{"formula": "orthorhombic GePd3Si2Zr3", "sg": "Imm2, orthorhombic", "xc": "optPBE-vdW", "computed band gap [eV]": 0.73}
{"formula": "triclinic In2O9Sc4", "sg": "P-1, triclinic", "xc": "r2SCAN+rVV10", "formation energy [eV per atom]": -3.20}
{"formula": "Zr on ZnS(110)", "xc": "r2SCAN with HSE06 band edges", "remark": "this method failed a lab check: a barrier's change between two contacts on one III–V crystal; this method failed a lab check: a barrier's change between two nitrides or other such compounds on Si or Ge", "n-type SBH [eV]": 0.87, "p-type SBH [eV]": 2.49}
{"formula": "orthorhombic CsSe3TmZn", "sg": "Cmcm, orthorhombic", "case": "hydrogen interstitial", "xc": "r2SCAN+rVV10 with HSE06 band edges", "remark": "4f levels left out", "(+/-) thermodynamic transition level above the valence band edge [eV]": 1.69, "(+/-) thermodynamic transition level below the conduction band edge [eV]": 1.38}
{"formula": "rhombohedral AlAsSZn", "sg": "R3m, rhombohedral", "case": "carriers: holes", "xc": "HSE06 with spin-orbit coupling where it matters, averaged at 300 K, over all directions", "average hole effective mass (HSE06) [m0]": 0.45}
{"formula": "MgCd2STe2", "sg": "P3m1", "case": "(11-20) surface, 4.4 Å film", "xc": "DFT-LDA", "remark": "doubtful: it includes the strain energy of another functional's geometry", "surface energy σ [J/m2]": 0.35}
{"formula": "orthorhombic CuHfLa2S5", "sg": "Cmc21, orthorhombic", "xc": "DFT (r2SCAN)", "Hf quadrupolar coupling constant CQ (absolute value) [MHz]": 930, "highest Hf NQR frequency [MHz]": 199}
{"formula": "monoclinic AlCa3Ga2NbO14Si2", "sg": "C2, monoclinic", "case": "ε = +1% along [100], all other strain components zero", "xc": "sX-LDA", "computed direct band gap [eV]": 5.367}
{"formula": "rhombohedral CaO12Ru3", "sg": "R3c, rhombohedral", "xc": "DFT (r2SCAN)", "formation energy [eV per atom]": -1.03}
{"formula": "KAgUTe3", "sg": "Cmcm", "xc": "r2SCAN+rVV10", "hole effective mass along the c axis [m0]": 1.2, "hole effective mass along a [m0]": 13, "b-axis hole mass mh,b [m0]": 38}
{"formula": "monoclinic AlCs2FeSe4", "sg": "C2, monoclinic", "xc": "r2SCAN+rVV10", "conduction-band effective mass [m0]": 24.00}
{"formula": "rhombohedral Cu3STe3V", "sg": "R3m, rhombohedral", "xc": "r2SCAN with spin–orbit coupling", "remark": "The undoped crystal's own electrons and holes change the coefficient by 10 μV/K or more up to 10¹⁸ per cm³ at 600 K and up to 10¹⁹ at 900 K, and the second set's often at heavier doping and lower temperature too. Those values hang on the gap, and on giving electrons and holes the same relaxation time. r2SCAN usually makes a gap too narrow. HSE06 gives these bands a gap of 0.99 eV", "undoped a-axis Seebeck coefficient at 300 K [μV/K]": 625, "undoped a-axis Seebeck coefficient at 600 K [μV/K]": 345, "undoped a-axis Seebeck coefficient at 900 K [μV/K]": 246, "Seebeck coefficient along c at zero doping and T = 300 K [μV/K]": 471, "Seebeck coefficient along c at zero doping and T = 600 K [μV/K]": 296, "Seebeck coefficient along c at zero doping and T = 900 K [μV/K]": 260}
{"formula": "orthorhombic ordered Mg0.5Zn0.5O", "sg": "Pna21, orthorhombic", "xc": "DFT (r2SCAN)", "Mg–O nearest-neighbor distance [angstrom]": 1.96, "Zn–O nearest-neighbor distance [angstrom]": 1.97}
{"formula": "orthorhombic Ni2O10SeTe3", "sg": "Pnma, orthorhombic", "xc": "r2SCAN+U", "energy above the convex hull [meV per atom]": 0.0, "density [g/cc]": 5.45, "formation energy with SOC [eV per atom]": -1.155}
{"formula": "hexagonal potassium peroxide", "sg": "P63/mmc, hexagonal", "xc": "DFT-LDA", "mean atomic volume [Å^3/atom]": 16.1, "observed": "KO (Cmce): volume 19.10 Å³/atom (diffraction)"}
{"formula": "orthorhombic NbPd2", "sg": "Immm, orthorhombic", "case": "pressure: 6 GPa", "xc": "DFT (r2SCAN)", "mean atomic volume [Å^3/atom]": 15.2}